Calculated properties

[PBEsol+U] monoclinic ZrNiCu2O4 (space group P2/m) (remark: doubtful): hole effective mass (harmonic mean over directions) = 2.103 m_e
[r2SCAN+U+rVV10] hexagonal MnFeO3H (space group P6_3mc): V/N = 10.9 A^3/atom
[HSE06] tetragonal K3CsS2 (space group P-4m2): V/N = 37.2 A^3/atom
[r²SCAN] orthorhombic Zr5Sb (space group Cmmm): bulk modulus B_0 = 100 GPa
[r2SCAN+rVV10 shifted to the HSE06 gap] trigonal Ag2LaKSb2 (space group P-3m1): refractive index n (λ → ∞) = 3.57, optical dielectric constant = 12.7, optical constant n at 589 nm = 4.74, birefringence in the long-wavelength limit = 0.769, birefringence (λ = 589 nm) = 1.717, energy at which direct absorption first reaches 1 per micrometre = 1.30 eV
[r²SCAN] orthorhombic lanthanum gallate (LaGaO3) (space group Imma): hole eff. mass (a direction) = 1.3 m_e, hole effective mass along [001] = 1.9 m_e, b-axis hole effective mass = 2.1 m_e
[r²SCAN] monoclinic AlCuAg2O4 (space group P2/m): net spin moment = 0.00 Bohr magnetons per atom
[r2SCAN+U and HSE06] orthorhombic CaNiVO9P2 (space group Pnma): ε(0) = 9.7
[r²SCAN] tetragonal GaAu3Mg4 (space group P4/mmm): total DOS at the Fermi energy calculated with SOC = 0.29 per eV per atom
[HSE06] rhombohedral lanthanum chromium borate (LaCr3(BO3)4) (space group R32): calculated lowest direct bandgap = 4.70 eV
[r2SCAN + SOC] Li2Ta4O11 (space group R-3c), holes: thermoelectric power at 900 K and a carrier density of 1e+18 cm⁻³ = 818 uV/K, thermoelectric power at 900 K and a carrier density of 1e+19 cm⁻³ = 620 uV/K, thermoelectric power at 900 K and a carrier density of 1e+20 cm⁻³ = 422 uV/K, thermoelectric power at 900 K and a carrier density of 1e+21 cm⁻³ = 234 uV/K
[r²SCAN] orthorhombic Ni3Sb (space group Cmcm): V/N = 12.9 A^3/atom; vs experiment: Ni3Sb (Pmmn): volume 13.02 Å³/atom (diffraction)
[r²SCAN] rhombohedral K3B6O10Br (space group R3m): E(VB) − E(VB−1) = 0.05 eV
[r²SCAN] tetragonal BeCdSe2 (space group I-42d), temp. 600 K: median phonon MFP for thermal transport = 70 nm, median speed of heat-carrying phonons = 2.2 km/s, median relaxation time of heat-carrying phonons = 31 ps
[r²SCAN] orthorhombic RhSc3Si3 (space group Pnma): N(E_F) = 0.44 per eV per atom
[HSE06+D3] cubic rhodium monoboride (RhB) (space group F-43m): V/N = 11.9 A^3/atom
[HSE06 + SOC] Si1−xGex (x = 0.65625)/Si1−xGex (x = 0.8125) heterojunction on a (001) Si0.25Ge0.75 substrate: E_c(Si0.1875Ge0.8125) - E_c(Si0.34375Ge0.65625) = 0.168 eV, E_v(Si0.34375Ge0.65625) - E_v(Si0.1875Ge0.8125) = -0.121 eV, calculated energy gap of Si0.34375Ge0.65625 = 0.886 eV, calculated energy gap of Si0.1875Ge0.8125 = 0.932 eV
[r2SCAN with HSE06 band edges] CsSm(CO3)2 (space group C2/c), O vacancy, site 8f at 0.24 0.47 0.37 (remark: further charges may be stable): unpaired electron count at charge +2 = 0.00, unpaired electron count at charge 0 = 0.00, unpaired electron count at charge -1 = 1
[AM05] NaLiBe2Sb2 (space group P-3m1), +3.6% uniaxial strain along [11-20]: lowest zone-center optical phonon frequency (negative if imaginary) = 48.27 cm^-1
[HSE06] monoclinic dysprosium oxysulfate (Dy2O2(SO4)) (space group C2/c), (310) surface, terminated by O over 4 O, from the bulk band edges (remark: 4f levels left out): E_vac − E_CBM = 1.02 eV
[r²SCAN] monoclinic HfCu2Na2Se4 (space group C2/m): average Bader volume per Na atom = 9.8 Å3, average Bader volume per Cu atom = 13.5 Å3, average Bader volume per Hf atom = 13.3 Å3, average Bader volume per Se atom = 31.8 Å3
[r²SCAN] half-Heusler LiZnAs (space group F-43m): conduction-band Fröhlich electron–phonon coupling constant = 0.214, conduction-band polaron binding energy = 7.1 meV, effective mass of the electron polaron = 0.093 m_e, hole Fröhlich coupling constant = 0.438, polaron binding energy E_p (holes) = 15 meV, m_pol (holes) = 0.39 m_e
[r²SCAN] tetragonal PdRhSrSb2 (space group P4/nmm): K = 89.6 GPa
[r2SCAN+rVV10] triclinic Tl3SbS4 (space group P-1): V_zz at the Sb nucleus = 3.60 ×10²¹ V/m², (V_xx − V_yy)/V_zz at the Sb site = 0.20, absolute value of eQV_zz/h at the antimony nucleus = 47.3 MHz, highest pure quadrupole resonance frequency of antimony = 14.1 MHz